First-principles data

In experiments on unstrained CaF2 (Fm-3m), the smallest direct gap is 12.1 eV (far-UV reflectance). Calculations on CaF2 [Fm-3m] (-0.5% biaxial strain in the (001) plane) with HSE06 yield a calculated smallest valence-to-conduction band gap at the same k-point of 9.783 eV.

Calculations on NaKNb2O6 [R3] with AM05 (remark: doubtful) yield a calculated smallest valence-to-conduction band gap at the same k-point of 2.281 eV.